First-principles data

compound	symmetry	system	functional	average volume per atom [Å3/atom]	expt.
InTe	R-3m	-	DFT-r2SCAN	37.6	InTe (Fm-3m): volume 29.22 Å³/atom (diffraction)
HfZrNb2N4	I-4m2	-	DFT-r2SCAN	11.3	-
cubic diamond (C)	-	(001) in-plane biaxial strain of +0.8%	LCBOP (force field)	5.7	unstrained C (Fd-3m): volume 5.67 Å³/atom (323 K, diffraction)
BiPd4Ac3	P-6, #174	-	DFT-PBE	26.9	-
K3Sr2As3	I4cm	-	r²SCAN+rVV10	32.3	-
Hg3Sb2O2F8	P-1	-	r²SCAN+rVV10	16.1	-
Li7SiF3	P4/mmm	-	DFT-r2SCAN	11.8	-
CrB-type NiB	-	-	PET-OMAD-S (machine-learned potential)	7.9	volume 8.02 Å³/atom (diffraction)
ThGe2	Cmmm, #65	-	DFT-r2SCAN	23.5	-
BaAuTl3	I4mm	-	DFT-PBE	31.7	-
UB2O6	C2/c	-	r²SCAN+rVV10	12.4	volume 12.85 Å³/atom (diffraction)
AlPdGd	P-62m, #189	-	DFT-r2SCAN	20.2	-
AlBNP	P3m1, #156	uniaxial [11-20] strain of -0.5%	PET-OMat-S (machine-learned potential)	11.6	-
B2NAs	P-4m2	+1% biaxial strain in the (001) plane	PET-OMat-S (machine-learned potential)	9.9	-
NaNGeO	R3m	-	LAK	17.7	-
Ru2Mo	I4/mmm, #139	-	DFT-PBEsol	14.1	-